DFT results

With r²SCAN + spin-orbit coupling, we obtain for NH4ZnBr3 [P1] a r2SCAN+SOC band gap of 3.95 eV.
Calculations on the (101) beta1-NiZn surface (NiZn termination above NiZn) with r2SCAN yield an electron work function of 4.85 eV.
Calculations on P21/m ZrTe3(10-1) on F-43m AlP(110) with r²SCAN+rVV10 with HSE06 band edges (remark: this method failed a lab check: a barrier's change between two metals on one substrate) yield a Schottky barrier to the conduction band of 1.02 eV and a Schottky barrier to the valence band of 1.25 eV.
Calculations on C12H14CaN4O8 [C2/c] with r²SCAN+rVV10 yield a H 1s orbital occupancy per atom of 0.6 and a band center ε_1s − E_VBM of occupied H states of -5.37 eV.
With r²SCAN+rVV10, we obtain for rubidium thallium gold iodide (RbTlAu2I4) [I222] an energy separation ΔE to the next valence band of 0.15 eV.
Calculations on C4H10Se [P1] (+1.5% biaxial strain in the (010) plane) with LDA (remark: doubtful) yield a me* of 0.94 mₑ.
Calculations on MgWO4 [Pbcn] with r²SCAN shifted to the HSE06 gap yield a refractive index extrapolated to infinite wavelength of 2.11, an optical permittivity ε_opt of 4.45, an optical constant n at 589 nm of 2.17, a static electronic birefringence of 0.152, a Δn at 589 nm of 0.165 and a constringence of 26. In the lab, MgWO4 (P2/c) shows a refractive index of 2.0478 (at 633 nm, middle principal value, prism coupler).
With r²SCAN with HSE06 band edges, we obtain for La on the Sr site (LaSr) in strontium lanthanum gallate (SrLaGaO4) [I4mm] (in the growth that favours it most) (remark: further charges may be stable) a charge-state +1 formation energy (EF at the VB maximum) of -3.15 eV and a charge-state 0 formation energy (EF at the VB maximum) of 1.62 eV.
Calculations on intermetallic Ta2Ir [I4/mmm] with optPBE-vdW yield a lowest zone-center optical phonon frequency (negative if imaginary) of 105.6 1/cm.
With r2SCAN, we obtain for intermetallic Zn3Al13 [Amm2] a real part ε1 of the complex permittivity for 633 nm light of -47 and an absorptive part ε2 of the complex permittivity for 633 nm light of 37.
Calculations on inverse Heusler Mn2NiSn with r2SCAN yield an E_form of -0.11 eV/atom.
With r²SCAN shifted to the HSE06 gap + spin-orbit coupling, we obtain for lithium lead bismuth chloride (LiPbBiCl6) [P-31c] a no(589 nm) of 2.23 and an index of refraction along c at a wavelength of 589 nm of 2.21.